Calculated properties

With r2SCAN+U, we obtain for BiGaCrO5 (space group C2/c) (remark: has imaginary modes; may be too low, without LO-TO splitting) a phonon cutoff frequency of 761 cm-1.
Calculations on YSc5Ga6 (space group No. 71) with DFT (r2SCAN) yield an enthalpy of formation of -0.62 eV atom⁻¹.
Calculations on a Ga vacancy next to F at an interstitial site in wurtzite GaN (space group No. 186) with DFT (r2SCAN) (remark: v_Ga–F_i can rearrange into a lower defect; F_i can rearrange into a lower defect) yield a binding energy Eb (positive means attraction) for (V_Ga–F_i)^{+} formed from V_Ga^{0} + F_i^{+} of 3.06 eV, a binding energy Eb (positive means attraction) for (V_Ga–F_i)^{-} formed from V_Ga^{0} + F_i^{-} of 1.69 eV and a binding energy Eb (positive means attraction) for (V_Ga–F_i)^{2-} formed from V_Ga^{-} + F_i^{-} of 1.12 eV.
With hybrid DFT (HSE06), we obtain for the Ba2B2O5(001) surface (space group No. 14) (terminated by O over Ba, from the bulk band edges) a surface ionization potential (IP) of 5.51 eV.
Experimentally, CuScS2 (P3m1) has a smallest direct gap of 2.3 eV (optical absorption) and a band gap of 2.05 eV (powder, diffuse reflection spectroscopy). With hybrid DFT (HSE06), we obtain for CuScS2 (space group No. 156) a calculated smallest direct gap of 2.68 eV and a calculated SOC-corrected band gap of 1.88 eV.
With DFT (r2SCAN), we obtain for KBa3IrO6 (space group No. 167) a shear modulus of elasticity of 39.1 GPa, a Young's modulus of 101 GPa, a Poisson ratio of 0.29, a density ρ of 6.59 g/cm³, a bulk modulus of elasticity of 80.2 GPa and a universal anisotropy index A^U of 0.08.
Calculations on La2MgMnSe5 (space group Cmc21) with DFT (r2SCAN) yield an energy separation to the next valence band of the same spin of 0.07 eV.
Calculations on amorphous Hf60Cu40 with DFT (r2SCAN) (remark: a learned potential made the glass) yield a density ρ of 12.3 g/cm³.
With DFT (r2SCAN), we obtain for VFeCoGa (space group F-43m) a calculated bandgap energy of 0.00 eV.
Calculations on Li2PbSnCl6 (space group No. 146) with DFT-PBEsol yield a min. optical phonon freq. at Γ (imag. as negative) of 56.50 cm-1, an orientationally averaged electronic relative permittivity εr,∞ of 4.129, an isotropically averaged refractive index n(λ → ∞) of 2.032 and a linear birefringence (e-ray index minus o-ray index) of -0.031.
With DFT (r2SCAN), we obtain for ZrSbSe (space group Immm) a calculated SOC-corrected band gap of 0.00 eV.
With DFT (r2SCAN), we obtain for LiY2AgS4 (space group No. 10) an electron effective mass me* along the b direction of 0.53 m_e, an electron mass 17° off the ab-plane normal of 0.74 m_e and an electron effective mass me* at 17° from a of 1.1 m_e.
As measured, CaMn7O12 (rhombohedral quadruple perovskite, R-3) has a bulk modulus of 190 GPa (single crystal, 300 K, high-pressure single-crystal XRD). With r2SCAN+U, we obtain for cubic quadruple perovskite CaMn7O12 a compression modulus of 198 GPa.
With r2SCAN+U, we obtain for BaMnP2O7 (space group P21/c) an average vibrational frequency of the barium atoms of 100 cm-1, an average vibrational frequency of the manganese atoms of 189 cm-1, an average vibrational frequency of the phosphorus atoms of 638 cm-1 and an average vibrational frequency of the oxygen atoms of 502 cm-1.
With DFT-PBEsol, we obtain for ordered Mg0.75Zn0.25O (space group No. 166) (+1.6% strain along the [1-100] axis, no transverse cell relaxation) (remark: without LO-TO splitting) an ω_max(Γ) of 637 cm-1.
With DFT (r2SCAN), we obtain for the Pd5Sn(10-10) surface (space group No. 155) (4.2 Å thin film) a density of states N(E) averaged over approximately EF ± 0.2 eV of 0.977 states/eV per atom.